compound & symmetry & case & expt. & functional & result \\
\hline
hcp Pb & P63/mmc & started as C2/m & Pb (Fm-3m): linear thermal expansion coefficient 29 10⁻⁶/K (293 K, selected literature value), Grüneisen parameter 2.73 (298 K, from thermal expansion data), heat capacity 26.9 J/(mol K) (at STP); Pb (fcc, Fm-3m): linear thermal expansion coefficient 29.4 10⁻⁶/K (room temperature or 0-100 C mean); Pb (phase not stated): linear thermal expansion coefficient 29 10⁻⁶/K (273 to 373 K, mean coefficient) & PET-OMAD-S (machine-learned potential) & min. optical phonon freq. at Γ (imag. as negative) 20.76 cm^-1; αV/3 (300 K) 34.88 10⁻⁶/K; basal-plane linear expansion coefficient α⊥ at 300 K 36.25 10⁻⁶/K; linear expansion coefficient α∥c at 300 K 32.13 10⁻⁶/K; Grüneisen parameter at 300 K 3.010; isobaric heat capacity at 300 K 27.19 J/(mol K) \\
Cu5AgP & P4/mmm & - & - & r2SCAN & convex hull distance ΔE_hull 82 meV atom⁻¹; cohesive energy per atom 3.65 eV atom⁻¹; density of states at the Fermi level 0.33 per eV per atom; band-structure Sommerfeld coefficient γ_band 5.39 mJ/(mol K²); crystal density 8.21 g/cc \\